formula	space group	system	functional	remark	result	lab value
HfZrIr4Zn2	P4/mmm, no. 123	-	DFT (r2SCAN)	-	density of electronic states at ε_F 0.074 per eV per atom	-
LiPuZrSe4	Imma, no. 74	-	r2SCAN+rVV10	-	magnetic moment at the Pu site 4.76 μB; magnetic moment at the Zr site 0.05 μB	-
TiIrCuZn	I-4m2	-	DFT (r2SCAN)	-	magnitude of the Cu quadrupole coupling constant 2.23 MHz; frequency of the uppermost Cu NQR line 1.11 MHz; principal EFG component V_zz at the Zn site 0.55 ×10²¹ V/m²; EFG asymmetry parameter η at the Zn site 0.00; magnitude of the Zn quadrupole coupling constant 1.61 MHz; frequency of the uppermost Zn NQR line 0.483 MHz	-
CaNi3As2	C2/m	-	DFT (r2SCAN)	-	spectral reflectance R(λ) at 450 nm 41 %; spectral reflectance R(λ) at 550 nm 46 %; spectral reflectance R(λ) at 633 nm 49 %; spectral reflectance R(λ) at 650 nm 49 %	-
zincblende BN	-	C_N–S_N complex	DFT (r2SCAN)	-	(0/+) level relative to the valence band maximum 0.18 eV	-
MnSb3	Im-3, no. 204	-	r2SCAN+rVV10	-	DOS at the Fermi level (SOC included) 0.43 per eV per atom	-
Cu2ZnSnSeTe3	Cm	-	hybrid DFT (HSE06)	-	V/N 27.5 Å3/atom	-
K2NaCrBr6	P2_1/c, no. 14	-	r2SCAN+U+rVV10	-	magnetic moment at the Cr site 2.91 μB	-
Ca3NiMnO6	R-3c	at 600 K	r2SCAN+U	-	κ_L ∥ a (within one 100 nm grain) 2.1 W/(m·K); b-axis lattice thermal conductivity of a single 100 nm grain 2.1 W/(m·K); c-axis lattice thermal conductivity of a single 100 nm grain 3.1 W/(m·K)	-
Mg2NF	I41/amd	Li on Mg's site	r2SCAN with HSE06 band edges	further charges may be stable	no. of unpaired e⁻ (charge 0) 1; no. of unpaired e⁻ (charge -1) 0.00	-
Y5Pb3	P6_3/mcm, no. 193	-	DFT (r2SCAN)	-	Y 4d PDOS at E_F (states/eV/Y atom) 0.71; Pb 6s PDOS at E_F (states/eV/Pb atom) 0.005; Pb 6p PDOS at E_F (states/eV/Pb atom) 0.066	-
Ho4NiGa12	Im-3m, no. 229	(110) surface plane, top layer half a plane of Ga, then Ho2Ga2 and, on the other side, top layer half a plane of Ga, then 2 Ga and Ho2NiGa2	DFT (r2SCAN)	-	average surface energy 1.24 J/m²; directionally averaged mean tensile surface stress f 0.8 N/m	-
SrGe2P2	R-3m, no. 166	S_P center, 1 in every 14 substituted	r2SCAN+rVV10	-	ΔE_sub -0.37 eV	-
PtS2	P-3m1	temperature: 300	r2SCAN+rVV10	-	lattice contribution to the thermal conductivity at 300 K, maximized over direction (Boltzmann equation, r2SCAN functional) 127.12 W/(m·K); average lattice thermal conductivity κ_L at 300 K without isotope scattering (Boltzmann transport equation, r2SCAN) 88.45 W/(m·K); 4ph scattering rate Γ_4ph normalised by the total rate for heat-carrying modes at 300 K (BTE with r2SCAN force constants) 3.8 %; MFP below which phonons contribute 50% of κ_lat at 300 K (r²SCAN, BTE) 192.8 nm; lattice thermal conductivity κ_a at 300 K from r2SCAN BTE calculations 127.12 W/(m·K); b-axis κ_l at T = 300 K obtained by solving the BTE with the r²SCAN functional 127.12 W/(m·K)	PtS2 (P-3m1): thermal conductivity 85.6 W/(m K) (film, 4 nm, in the basal plane, 295 K, optothermal Raman)
TiV6Cr2	C2/m	-	DFT (r2SCAN)	-	NN V–Cr separation 2.47 angstrom; NN Ti–Cr separation 2.66 angstrom	-
TiO glass (atomic ratio Ti:O = 33.3:66.7)	-	Bi_Ti center, site-averaged	hybrid DFT (HSE06)	this method missed its lab check; a learned potential made the glass	vertical CTL (-1 → 0) vs. VBM 0.45 eV; vertical charge transition level below the CBM, charge -1 to 0 3.79 eV	-
ZnFeF4	Cmmm, no. 65	absolute temperature 300 K	r2SCAN+U	-	cutoff frequency for 50% of the phonon heat transport 83 cm^-1; cutoff frequency for 90% of the phonon heat transport 204 cm^-1	-
InZnAlOx glass (In:Zn:Al = 55:35:10)	-	-	r2SCAN+rVV10	a learned potential made the glass	electronic contribution to the dielectric constant 4.29; static relative permittivity 14.8	-
Co4IrAl5	P4/mmm	-	MS-B86bl	doubtful	net magnetic moment μ 0.02 μB/atom	-
film of CdF2(110) (Fm-3m) on ZnS(110) (F-43m)	-	-	r2SCAN+rVV10	-	work of separation 1.18 J/m²; closest atomic contact across the interface 2.01 angstrom; interface dipole (ID) -0.998 eV	-
single-layer GaSe/Ru(11-20) interface	-	-	r2SCAN+rVV10 with HSE06 band edges	the sheet didn't stay whole; this method failed a lab check: a barrier's change between two contacts, against spectra	n-type Schottky barrier 1.003 eV; p-type Schottky barrier 1.985 eV	-
BaPt2Al5	Immm, no. 71	-	DFT (r2SCAN)	-	superconducting gap Δ 0.31 meV; superconducting gap spread 100 %; London penetration depth λ_L 53 nm; coherence length in the superconducting state 330 nm; Sommerfeld constant γ including the electron-phonon factor (1 + λ) 8.7 mJ/(K² mol of formula units); spin-summed density of states at the Fermi energy 0.28 per eV per atom	-
tetragonal LaVO4	-	Zr_La center	r2SCAN with HSE06 band edges	further charges may be stable	no. of unpaired e⁻ (charge +1) 0.00; no. of unpaired e⁻ (charge 0) 1	-
Zr6TiIn	P4/mmm	-	DFT (r2SCAN)	-	principal EFG component V_zz at the Ti site -2.59 ×10²¹ V/m²; EFG asymmetry parameter η at the Ti site 0.04; magnitude of the Ti quadrupole coupling constant 15.5 MHz; frequency of the uppermost Ti NQR line 3.32 MHz; principal EFG component V_zz at the In site 4.25 ×10²¹ V/m²; EFG asymmetry parameter η at the In site 0.04	-